formula & method & unit cell volume \\
\hline
LiBH4 (hexagonal, P63mc, 12 atoms per cell, high-temperature phase, above about 105 C) & experiment & 110.3 Å³, or 9.19 Å³ per atom \\
U(CrC)4 (I4/m, 18 atoms per cell, X-ray diffraction) & experiment & 193.7 Å³, or 10.76 Å³ per atom \\
CsCdF3 (Pm-3m, Z = 1) & experiment & 89.31 Å³, or 17.86 Å³ per atom \\
FeAl2O4 (hercynite (spinel), Fd-3m, 56 atoms per cell) & experiment & 538.4 Å³, or 9.61 Å³ per atom \\
TbMn2Ge2 (I4/mmm, Z = 2, polycrystal, 300 K, powder X-ray diffraction) & experiment & 174.6 Å³, or 17.46 Å³ per atom \\
KFeS2 (C2/c, 16 atoms per cell, diffraction) & experiment & 396.7 Å³, or 24.80 Å³ per atom \\
C10H8F3NO (P-1, 46 atoms per cell, 273 K, diffraction) & experiment & 480.4 Å³, or 10.44 Å³ per atom \\
RbI (rocksalt, Fm-3m, Z = 4) & experiment & 392.2 Å³, or 49.03 Å³ per atom \\
CeCo4B4 (P42/nmc, 18 atoms per cell, diffraction) & experiment & 182.3 Å³, or 10.13 Å³ per atom \\
MoN (P63mc, Z = 8, diffraction) & experiment & 160.1 Å³, or 10.01 Å³ per atom \\
HfBe5 (CaZn5 type, P6/mmm, Z = 1, X-ray diffraction) & experiment & 61.79 Å³, or 10.30 Å³ per atom \\
KCdAu3C6N6 (P312, 17 atoms per cell, 300 K, diffraction) & experiment & 335.2 Å³, or 19.72 Å³ per atom \\
Cr2Nb (MgCu2 type, Fd-3m, Z = 8) & experiment & 341.5 Å³, or 14.23 Å³ per atom \\
NaBrO3 (P213, Z = 4, diffraction) & experiment & 303.5 Å³, or 15.17 Å³ per atom \\
KMnAs (P4/nmm, Z = 2, neutron powder diffraction) & experiment & 150.2 Å³, or 25.04 Å³ per atom \\
HfRh (CsCl type, Pm-3m, Z = 1, X-ray diffraction) & experiment & 33.6 Å³, or 16.80 Å³ per atom \\
Zn2GeO4 (R-3, hexagonal axes, Z = 18, diffraction) & experiment & 1690 Å³, or 13.41 Å³ per atom \\
K (bcc, Im-3m, 2 atoms per cell, 293 K) & experiment & 149.7 Å³, or 74.86 Å³ per atom \\
Gd3Ni6Ga2 (Ce3Ni6Si2 type, Im-3m, 44 atoms per cell) & experiment & 710 Å³, or 16.14 Å³ per atom \\
UGa5Os (HoGa5Co type, P4/mmm, Z = 1) & experiment & 127 Å³, or 18.15 Å³ per atom \\
CsNpCuS3 (Cmcm, 24 atoms per cell, single crystal, 100 K, single-crystal X-ray diffraction) & experiment & 613.3 Å³, or 25.55 Å³ per atom \\
KAlO2 (Pbca, 64 atoms per cell, 300 K, diffraction) & experiment & 918.3 Å³, or 14.35 Å³ per atom \\
BaYFe2O5 (Pmma, Z = 2, diffraction) & experiment & 233.5 Å³, or 12.97 Å³ per atom \\
K2CoF4 (K2NiF4 type, I4/mmm, Z = 2) & experiment & 217.1 Å³, or 15.51 Å³ per atom \\
CeRu2Si2 (I4/mmm, Z = 2) & experiment & 171.7 Å³, or 17.17 Å³ per atom \\
CoCO3 (G0_1 type, R-3c, hexagonal axes, 30 atoms per cell) & experiment & 283.6 Å³, or 9.45 Å³ per atom \\
NiSbS (P213, 12 atoms per cell) & experiment & 208.8 Å³, or 17.40 Å³ per atom \\
SrLiB9O15 (R3c, hexagonal axes, 156 atoms per cell, diffraction) & experiment & 1712 Å³, or 10.98 Å³ per atom \\
NaNO2 (Imm2, Z = 2, 30 K, diffraction) & experiment & 104 Å³, or 13.00 Å³ per atom \\
BaTiO3 (cubic perovskite, Pm-3m, Z = 1, high-temperature paraelectric phase) & experiment & 64 Å³, or 12.80 Å³ per atom \\
HoTiGe (P4/nmm, 6 atoms per cell, powder X-ray diffraction) & experiment & 122 Å³, or 20.33 Å³ per atom \\
B2Au (P6/mmm, 3 atoms per cell, diffraction) & experiment & 30.06 Å³, or 10.02 Å³ per atom \\